Simulation summary

Sr3Ca5Te8 (R-3m)
functional: r2SCAN+rVV10
C<sub>v</sub>(50 K): 186 J/(mol K)
C<sub>v</sub>(100 K): 315 J/(mol K)
C<sub>v</sub>(200 K): 374 J/(mol K)
C<sub>v</sub>(298 K): 387 J/(mol K)
C<sub>v</sub>(600 K): 397 J/(mol K)
C<sub>v</sub>(1000 K): 398 J/(mol K)

HfZrNb<sub>2</sub>Ga<sub>2</sub> (I4mm, no. 107)
functional: PBEsol+DMFT
Sommerfeld coefficient γ: 13.890 mJ/(mol K²)

MgFeAlO4 (P4122)
functional: r2SCAN+U
vibrational entropy S<sub>vib</sub> at T = 50 K: 2.1 J/(mol K)
vibrational entropy S<sub>vib</sub> at T = 100 K: 13.3 J/(mol K)
vibrational entropy S<sub>vib</sub> at T = 200 K: 53.9 J/(mol K)
vibrational entropy S<sub>vib</sub> at T = 298 K: 96.6 J/(mol K)
vibrational entropy S<sub>vib</sub> at T = 600 K: 196.7 J/(mol K)
vibrational entropy S<sub>vib</sub> at T = 1000 K: 280.7 J/(mol K)

FeNiRh<sub>4</sub>S<sub>8</sub> (F-43m, no. 216)
functional: PBEsol+DMFT
Sommerfeld coefficient γ: 14.64 mJ/(mol K²)

BaSrPdF6 (Aea2)
functional: r2SCAN meta-GGA
vibrational entropy S<sub>vib</sub> at T = 50 K: 27.9 J/(mol K)
vibrational entropy S<sub>vib</sub> at T = 100 K: 86.4 J/(mol K)
vibrational entropy S<sub>vib</sub> at T = 200 K: 189.9 J/(mol K)
vibrational entropy S<sub>vib</sub> at T = 298 K: 265.5 J/(mol K)
vibrational entropy S<sub>vib</sub> at T = 600 K: 412.2 J/(mol K)
vibrational entropy S<sub>vib</sub> at T = 1000 K: 524.7 J/(mol K)

Sc4Mg5Zr (P4/mmm)
functional: r2SCAN meta-GGA
energy above the hull (EAH): 33 meV per atom
cohesion energy: 3.05 eV/atom
electronic density of states at the Fermi level N(E<sub>F</sub>): 0.93 per eV per atom
unenhanced Sommerfeld coefficient γ: 21.9 mJ/(mol K²)
ρ<sub>calc</sub>: 2.84 g/cm3

AgInGaBi (F-43m, no. 216)
functional: r2SCAN meta-GGA
energy above the hull (EAH): 209 meV per atom
cohesion energy: 2.44 eV/atom
electronic density of states at the Fermi level N(E<sub>F</sub>): 0.18 per eV per atom
unenhanced Sommerfeld coefficient γ: 1.72 mJ/(mol K²)
ρ<sub>calc</sub>: 8.71 g/cm3
E<sub>form</sub> (SOC): 0.170 eV/atom

Y<sub>2</sub>RuSi (P4/mmm, no. 123)
functional: PBEsol+DMFT
Sommerfeld coefficient γ: 4.592 mJ/(mol K²)

Co<sub>2</sub>IrPt (R-3m, no. 166)
functional: r2SCAN meta-GGA
energy above the hull (EAH): 97 meV per atom
cohesion energy: 5.56 eV/atom
electronic density of states at the Fermi level N(E<sub>F</sub>): 1.01 per eV per atom
unenhanced Sommerfeld coefficient γ: 9.56 mJ/(mol K²)
ρ<sub>calc</sub>: 15.96 g/cm3
E<sub>form</sub> (SOC): 0.002 eV/atom

Ba2La3Se6 (C2/m)
functional: r2SCAN+rVV10
energy above the hull (EAH): 62 meV per atom
cohesion energy: 5.33 eV/atom
electronic density of states at the Fermi level N(E<sub>F</sub>): 0.32 per eV per atom
unenhanced Sommerfeld coefficient γ: 8.4 mJ/(mol K²)
ρ<sub>calc</sub>: 5.17 g/cm3

Ti<sub>2</sub>Ge (I4/mcm, no. 140)
functional: PBEsol+DMFT
Sommerfeld coefficient γ: 4.551 mJ/(mol K²)

BaPdZn<sub>6</sub> (P4/mmm, no. 123)
functional: r2SCAN meta-GGA
energy above the hull (EAH): 131 meV per atom
cohesion energy: 2.09 eV/atom
electronic density of states at the Fermi level N(E<sub>F</sub>): 0.46 per eV per atom
unenhanced Sommerfeld coefficient γ: 8.72 mJ/(mol K²)
ρ<sub>calc</sub>: 6.64 g/cm3

PuPt5 (P6/mmm)
functional: r2SCAN meta-GGA
energy above the hull (EAH): 0.0 meV per atom
cohesion energy: 5.95 eV/atom
electronic density of states at the Fermi level N(E<sub>F</sub>): 0.87 per eV per atom
unenhanced Sommerfeld coefficient γ: 12.24 mJ/(mol K²)
ρ<sub>calc</sub>: 18.46 g/cm3
E<sub>form</sub> (SOC): -0.656 eV/atom
measured: PuPt5 (phase not stated): formation enthalpy -265 kJ/mol (298 K, Knudsen effusion mass spectrometry)

L12 TiAl3 (Pm-3m)
functional: PBEsol+DMFT
Sommerfeld coefficient γ: 6.072 mJ/(mol K²)

Hf<sub>2</sub>Pt<sub>3</sub>Au (P4mm, no. 99)
functional: r2SCAN meta-GGA
energy above the hull (EAH): 10 meV per atom
cohesion energy: 6.60 eV/atom
electronic density of states at the Fermi level N(E<sub>F</sub>): 0.27 per eV per atom
unenhanced Sommerfeld coefficient γ: 3.78 mJ/(mol K²)
ρ<sub>calc</sub>: 18.09 g/cm3
E<sub>form</sub> (SOC): -1.049 eV/atom

Sr<sub>2</sub>CaUAs<sub>4</sub> (P2/m, no. 10)
functional: r2SCAN+rVV10
energy above the hull (EAH): 91 meV per atom
cohesion energy: 4.26 eV/atom
electronic density of states at the Fermi level N(E<sub>F</sub>): 0.24 per eV per atom
unenhanced Sommerfeld coefficient γ: 4.56 mJ/(mol K²)
ρ<sub>calc</sub>: 5.67 g/cm3
E<sub>form</sub> (SOC): -1.242 eV/atom

primitive tetragonal HoRh<sub>4</sub>B<sub>4</sub>
functional: r2SCAN meta-GGA
energy above the hull (EAH): 16 meV per atom
electronic density of states at the Fermi level N(E<sub>F</sub>): 0.46 per eV per atom
unenhanced Sommerfeld coefficient γ: 9.81 mJ/(mol K²)
ρ<sub>calc</sub>: 9.91 g/cm3

Ba<sub>4</sub>YCo<sub>3</sub>O<sub>12</sub> (C2/m, no. 12)
functional: r2SCAN meta-GGA
energy above the hull (EAH): 5 meV per atom
cohesion energy: 5.35 eV/atom
electronic density of states at the Fermi level N(E<sub>F</sub>): 0.29 per eV per atom
unenhanced Sommerfeld coefficient γ: 13.4 mJ/(mol K²)
ρ<sub>calc</sub>: 6.21 g/cm3

Mn<sub>3</sub>Fe<sub>2</sub>Si<sub>3</sub> (P6<sub>3</sub>/mcm, no. 193)
functional: r2SCAN, quasi-harmonic to first order, at constant pressure, with the electrons' part, if any
r2SCAN isobaric heat capacity at 300 K: 180.0 J/(mol K)

Au<sub>8</sub>Zn<sub>3</sub> (C2/m, no. 12)
functional: r2SCAN meta-GGA
energy above the hull (EAH): 14 meV per atom
cohesion energy: 3.03 eV/atom
electronic density of states at the Fermi level N(E<sub>F</sub>): 0.24 per eV per atom
unenhanced Sommerfeld coefficient γ: 6.2 mJ/(mol K²)
ρ<sub>calc</sub>: 16.12 g/cm3
E<sub>form</sub> (SOC): -0.148 eV/atom

MnFeAlB<sub>2</sub> (C2/m, no. 12)
functional: PBEsol+DMFT
Sommerfeld coefficient γ: 37.915 mJ/(mol K²)

Ta<sub>2</sub>V<sub>3</sub>B<sub>2</sub> (C2/m, no. 12)
functional: r2SCAN meta-GGA
energy above the hull (EAH): 78 meV per atom
cohesion energy: 6.59 eV/atom
electronic density of states at the Fermi level N(E<sub>F</sub>): 0.65 per eV per atom
unenhanced Sommerfeld coefficient γ: 10.78 mJ/(mol K²)
ρ<sub>calc</sub>: 10.43 g/cm3
E<sub>form</sub> (SOC): -0.543 eV/atom

Fe<sub>5</sub>Ir<sub>4</sub> (I4/mmm, no. 139)
functional: PBEsol+DMFT
remark: not the ground state
Sommerfeld coefficient γ: 123.84 mJ/(mol K²)

MgRhPt<sub>2</sub> (P4/mmm, no. 123)
functional: r2SCAN meta-GGA
energy above the hull (EAH): 27 meV per atom
cohesion energy: 5.14 eV/atom
electronic density of states at the Fermi level N(E<sub>F</sub>): 0.67 per eV per atom
unenhanced Sommerfeld coefficient γ: 6.32 mJ/(mol K²)
ρ<sub>calc</sub>: 14.47 g/cm3
E<sub>form</sub> (SOC): -0.499 eV/atom

SrScSi<sub>4</sub>N<sub>7</sub> (P6<sub>3</sub>mc, no. 186)
functional: r2SCAN meta-GGA
vibrational entropy S<sub>vib</sub> at T = 50 K: 6 J/(mol K)
vibrational entropy S<sub>vib</sub> at T = 100 K: 32 J/(mol K)
vibrational entropy S<sub>vib</sub> at T = 200 K: 100 J/(mol K)
vibrational entropy S<sub>vib</sub> at T = 298 K: 168 J/(mol K)
vibrational entropy S<sub>vib</sub> at T = 600 K: 337 J/(mol K)
vibrational entropy S<sub>vib</sub> at T = 1000 K: 488 J/(mol K)

CaPt<sub>2</sub>Zn<sub>3</sub> (P6/mmm, no. 191)
functional: r2SCAN meta-GGA
energy above the hull (EAH): 0.0 meV per atom
cohesion energy: 3.71 eV/atom
electronic density of states at the Fermi level N(E<sub>F</sub>): 0.33 per eV per atom
unenhanced Sommerfeld coefficient γ: 4.62 mJ/(mol K²)
ρ<sub>calc</sub>: 9.86 g/cm3
E<sub>form</sub> (SOC): -0.709 eV/atom

SrLaAgSn (F-43m, no. 216)
functional: r2SCAN meta-GGA
energy above the hull (EAH): 65 meV per atom
cohesion energy: 3.56 eV/atom
electronic density of states at the Fermi level N(E<sub>F</sub>): 0.28 per eV per atom
unenhanced Sommerfeld coefficient γ: 2.60 mJ/(mol K²)
ρ<sub>calc</sub>: 6.20 g/cm3
E<sub>form</sub> (SOC): -0.593 eV/atom

Ba<sub>2</sub>MgZn<sub>4</sub>Sn<sub>3</sub> (P-4m2, no. 115)
functional: r2SCAN meta-GGA
energy above the hull (EAH): 53 meV per atom
cohesion energy: 2.58 eV/atom
electronic density of states at the Fermi level N(E<sub>F</sub>): 0.33 per eV per atom
unenhanced Sommerfeld coefficient γ: 7.8 mJ/(mol K²)
ρ<sub>calc</sub>: 6.03 g/cm3
E<sub>form</sub> (SOC): -0.434 eV/atom

Rh<sub>2</sub>Ni (P-3m1, no. 164)
functional: PBEsol+DMFT
Sommerfeld coefficient γ: 17.088 mJ/(mol K²)

Ca<sub>3</sub>Ni<sub>3</sub>Ga (Cmcm, no. 63)
functional: r2SCAN meta-GGA
energy above the hull (EAH): 16 meV per atom
cohesion energy: 3.55 eV/atom
electronic density of states at the Fermi level N(E<sub>F</sub>): 0.52 per eV per atom
unenhanced Sommerfeld coefficient γ: 8.54 mJ/(mol K²)
ρ<sub>calc</sub>: 4.38 g/cm3

CsCl-type CoSi (Pm-3m, no. 221), uniaxial [001] strain of +1%
functional: PBEsol+DMFT
Sommerfeld coefficient γ: 6.592 mJ/(mol K²)
measured: CoSi (P213): Sommerfeld coefficient 1 mJ/(mol K²) (at a low temperature, from the heat capacity, on a single crystal)

Hf<sub>9</sub>W<sub>4</sub>Fe (P6<sub>3</sub>/mmc, no. 194)
functional: r2SCAN meta-GGA
energy above the hull (EAH): 45 meV per atom
cohesion energy: 6.75 eV/atom
electronic density of states at the Fermi level N(E<sub>F</sub>): 0.93 per eV per atom
unenhanced Sommerfeld coefficient γ: 30.7 mJ/(mol K²)
ρ<sub>calc</sub>: 14.46 g/cm3
E<sub>form</sub> (SOC): -0.054 eV/atom